Computed values

Q: What does r2SCAN meta-GGA give for AgRuF$_{6}$ (P-31c, no. 163)?
A: The shear modulus μ is 6.6 GPa, the elastic modulus (E) is 17.4 GPa, the Poisson's ratio ν is 0.32, the mass density is 4.56 g/cm^3, the bulk modulus (K) is 16.4 GPa and the universal elastic anisotropy index is 3.8.

Q: What does r2SCAN meta-GGA give for MgZnTi2O6 (R3)?
A: The lattice thermal conductivity along the a axis at 300 K from the Boltzmann transport equation with r2SCAN is 6.61 W/(m·K), the lattice thermal conductivity along the b axis at 300 K (BTE, r2SCAN) is 6.61 W/(m·K), the lattice contribution to the c-axis thermal conductivity at 300 K from Boltzmann transport theory at the r2SCAN level is 5.88 W/(m·K), the phonon mean free path at 50% cumulative lattice thermal conductivity at 300 K (BTE, r2SCAN) is 50.1 nm, the average lattice thermal conductivity κ$_{L}$ at 300 K without isotope scattering (Boltzmann transport equation, r2SCAN) is 6.42 W/(m·K) and the r2SCAN BTE 4ph share of heat-carrying phonon scattering at T = 300 K is 10.0 %.

Q: What does r2SCAN+rVV10 give for Lu$_{3}$Se$_{4}$ (I4/mmm, no. 139)?
A: The net spin moment is 0.0 Bohr magnetons per atom.

Task: estimate the r2SCAN meta-GGA result for La2NiPt (P21/m).
Answer: 5d orbital population per La atom (occupied states) 2.2, barycentre of the filled part of the La 5d band referenced to the Fermi energy -2.31 eV, 4f orbital population per La atom (occupied states) 0.2, barycentre of the filled part of the La 4f band referenced to the Fermi energy -2.00 eV, 3d orbital population per Ni atom (occupied states) 8.9 and barycentre of the filled part of the Ni 3d band referenced to the Fermi energy -1.60 eV

Task: estimate the r2SCAN+U result for Ba$_{2}$MnNbO$_{6}$ (I4/mmm, no. 139).
Answer: energy separation to the next valence band of the same spin 1.03 eV

Q: What does r2SCAN meta-GGA give for a dilute O solute on N's site in Zr2InN (P63/mmc) (remark: with a chemical potential of -3.62 eV for the replaced atom)?
A: The dissolution energy from the elemental solute is -4.65 eV.

Q: What does r2SCAN+U give for Sr3YFeO6 (R-3c) (at 600 K)?
A: The 3rd-order/2nd-order force ratio in percent for thermal displacements with classical statistics is 19, the % of heat-carrying phonon scattering from 4ph processes is 11 and the coherences' conductivity κ$_{C}$ as a percentage of total lattice thermal conductivity is 25.

Task: estimate the r2SCAN+rVV10 result for YBiTe$_{3}$ (P2$_{1}$/m, no. 11) (600 K).
Answer: phonon thermal conductivity (κ$_{ph}$) 0.72 W/(m·K), lattice thermal conductivity κ$_{l}$ in the absence of isotopic disorder 0.72 W/(m·K), phonon thermal conductivity for a grain size of 100 nm 0.56 W/(m·K), thermal diffusivity α (lattice only) 0.63 mm²/s, isochoric heat capacity Cv 1.15 MJ/(m³ K) and C$_{v}$-weighted anharmonic phonon linewidth as % of frequency 4.8

Q: What does HSE06 hybrid DFT give for K$_{2}$LiNp$_{2}$S$_{6}$ (C2/m, no. 12)?
A: The computed smallest valence-to-conduction band separation at the same k-point is 0.99 eV.

Q: What does r2SCAN+rVV10 give for a film of cubic Na(110) on tetragonal Ti$_{5}$Si$_{4}$(001), coincidence cell 2?
A: The interfacial work of separation is 1.24 J m-2, the shortest interfacial contact distance is 2.85 Å and the Φ(Na) − Φ(Ti$_{5}$Si$_{4}$) is -1.47 eV.

Task: estimate the HSE06 hybrid DFT result for CaCuAs (P6$_{3}$/mmc, no. 194).
Answer: computed E$_{g}$ 0.6 eV

Q: What does HSE03 give for CdCuOS (P4/nmm, no. 129) (+1.5% (100) biaxial strain)?
A: The density of states within about 0.2 eV of the Fermi energy is 0.169 states/eV per atom, the E$_{strained}$ − E$_{unstrained}$ is 1.986 meV/atom and the avg. in-plane stress (+ = tension) is 1.154 GPa.

Task: estimate the r2SCAN meta-GGA result for SrRuZn3 (C2/m).
Answer: Sr 4d partial density of states at the Fermi level per eV per Sr atom 0.23, Ru 4d partial density of states at the Fermi level per eV per Ru atom 0.35 and Zn 3d partial density of states at the Fermi level per eV per Zn atom 0.006

Task: estimate the r2SCAN+U result for Mg$_{2}$MnO$_{4}$ (P4$_{1}$22, no. 91).
Answer: average on-site plus induced spin moment μ$_{s}$ per Mn 3 μB

Q: What does r2SCAN meta-GGA give for PtSn$_{4}$ (P4/nbm, no. 125) (remark: metallic, and in good metals electrons carry most of the heat)?
A: The bulk/shear modulus ratio is 3.07, the longitudinal elastic wave velocity (v$_{l}$) is 3.28 km/s, the transverse sound velocity is 1.56 km/s, the average sound velocity is 1.76 km/s, the Debye temperature θ$_{D}$ is 181 K and the minimum lattice thermal conductivity is 0.43 W/(m·K).
As measured, PtSn4 (orthorhombic PtSn4-type, Ccce) has a Debye temperature of 210 K (single crystal, calorimetric, specific heat).

Q: What does r2SCAN meta-GGA give for Hf$_{6}$PdCu (I4/mmm, no. 139)?
A: The magnitude of e²qQ/h at the Cu site is 17.2 MHz and the highest Cu NQR frequency is 8.62 MHz.